Computed values

As measured, unstrained GaAs (F-43m) has a volume of 22.59 Å³/atom (diffraction). When zinc-blende GaAs (space group F-43m) (-1.5% uniaxial strain along [110]) is calculated with Tersoff (force field), the volume is 22.4 Å³/atom.
Measurements on ZnTe (F-43m) at ambient pressure find a volume of 28.22 Å³/atom (diffraction). When ZnTe (zinc telluride) (at 4 GPa) is calculated with bond-order (force field), the volume is 25.9 Å³/atom.
When PSBr3 (space group Pnma) is calculated with r²SCAN+D4, the volume is 33.8 Å³/atom.
Experiment gives unstrained ZnGeN2 (Pna21) a volume of 11.40 Å³/atom (diffraction). We ran MACE-MPA-0 (machine-learned potential) on ZnGeN2 (space group R-3m) (-0.5% biaxial strain in the (0001) plane) and found that its volume is 10.0 Å³/atom.